Calculated properties

* LaMgGe$_{2}$ (lanthanum magnesium germanide) in Pnma: DFT (r2SCAN) average volume of lanthanum atoms by Bader partitioning 24.0 Å^3, average volume of magnesium atoms by Bader partitioning 7.4 Å^3, average volume of germanium atoms by Bader partitioning 30.1 Å^3
* Y$_{4}$NiCr$_{3}$O$_{12}$ (yttrium nickel chromium oxide) in P-1: r2SCAN+U VBM offset between the two spin channels 0.16 eV, fully spin-polarised energy range at the bottom of the conduction band 1.57 eV
* Ca-Au-Zn compound Ca$_{2}$Au$_{5}$Zn$_{4}$ in Immm: DFT (r2SCAN) cell volume per atom 19.9 Å³/atom
* C12H14CoN4O5Se2 in P-1: r2SCAN+rVV10 bulk modulus K 20 GPa
* CaCuP (calcium copper phosphide) in P-6m2: DFT (r2SCAN) volume-normalised absorption cross-section of a small spherical particle in water over 400–700 nm 8.4 μm²/μm³, volume-normalised absorption cross-section of a small spherical particle in water over 700–1350 nm 0.83 μm²/μm³
* Na26ScNb7O32 in P1: DFT (r2SCAN) elastic shear modulus 38 GPa, modulus of elasticity in tension 97 GPa
* Sc-Ru-In compound Sc$_{2}$Ru$_{3}$In in Cmmm: DFT (r2SCAN) bulk modulus K 162 GPa
* KV(SO$_{4}$)$_{2}$ in R-3: r2SCAN+U elastic tensor component C$_{15}$ 2.4 GPa
* Zr-Ti-Al compound Zr$_{2}$TiAl$_{3}$ in P6$_{3}$/mmc: DFT (r2SCAN) reflectivity at 450 nm 54 %, reflectivity at 550 nm 51 %, reflectivity at 633 nm 52 %, reflectivity at 650 nm 54 %
* AgCuCdSnSeS$_{3}$ in P1, biaxially strained by +3% in the (010) plane, cell otherwise fixed: PET-MAD-S 1.6 (machine-learned potential) strain energy per atom 15.74 meV atom⁻¹, average in-plane stress (σ$_{xx}$ + σ$_{yy}$)/2 (tensile > 0) 3.373 GPa
* Ga4Sb3As7 in R3: DFT (PBEsol) cell volume per atom 25.6 Å³/atom
* ZrGeO$_{4}$ in P4/nbm, biaxial ε$_{∥}$ = +1%, (001) plane: PET-OMAD-S (machine-learned potential) cell volume per atom 10.4 Å³/atom; vs experiment: unstrained ZrGeO4 (I41/a): volume = 10.41 Å³/atom (diffraction)
* F-43m GaP(110) on F-43m CuCl(110): r2SCAN+rVV10 work of separation per unit interface area 1.15 J/m², distance between the closest film and substrate atoms 2.16 Å, dipole-induced energy shift at the interface 0.08 eV
* C$_{4}$S$_{3}$Cl$_{4}$ in P-1: r2SCAN+rVV10 E above hull 218 meV atom⁻¹, cohesion energy 4.08 eV atom⁻¹, crystal density 2.12 g/cc
* Sn$_{3}$BiAs$_{4}$ (tin bismuth arsenide) in Cmmm, (1 1 0) face, top layer a half layer of SnBi, then 2 As: r2SCAN+rVV10 isotropic surface stress f (tensile positive) 0.6 N/m
* AgGaI$_{3}$Br in P1: r2SCAN+rVV10 energy spacing of the two uppermost valence bands 0.01 eV
* La-Y compound La$_{4}$Y$_{3}$ in I4/mmm: DFT (r2SCAN) unscreened free-carrier plasma energy ħω_p 3.08 eV, lowest bare plasma energy over all polarisations 1.67 eV, lowest plasmon energy 10.61 eV, localized surface plasmon resonance quality factor −ε$_{1}$/ε$_{2}$ at 633 nm 0.26, total solar absorptance of an opaque surface 38 %, VLT (10 nm film) 22 %
* Sr$_{4}$P$_{3}$N in Cm: PET-OMAD-S (machine-learned potential) bulk modulus K 29 GPa
* tetragonal In2 K1 Pb2 Rb1 in P4mm, #99: DFT (r2SCAN) L* 70, a* coordinate in CIELAB color space 6, CIE b* -13, colour coordinate C* (CIELAB) 14
* Mg-Rh-Cu compound Mg$_{6}$RhCu$_{2}$ in P-3m1: DFT (r2SCAN) cell volume per atom 17.1 Å³/atom
* SrAgAsO$_{4}$ in Cmcm, Cr dopant on an As site: r2SCAN with HSE06 band edges emission FWHM at 300 K for hole capture in charge state 0 0.61 eV
* ScCo$_{2}$B$_{2}$ (scandium cobalt boride) in I4/mmm: DFT (r2SCAN) volume-normalised absorption cross-section of a small spherical particle in water over 400–700 nm 17 μm²/μm³, volume-normalised absorption cross-section of a small spherical particle in water over 700–1350 nm 6.3 μm²/μm³
* Ge$_{3}$Si$_{2}$C in I-4m2, (1 0 0) face, H-passivated thin film, t = 7.4 Å: DFT (r2SCAN) surface EA 3.58 eV
* Y$_{4}$Pd$_{2}$InGe$_{4}$ (yttrium palladium indium germanide) in C2/m: DFT (r2SCAN) real permittivity ε′ at 633 nm 5.6, absorptive part ε$_{2}$ of the complex permittivity for 633 nm light 23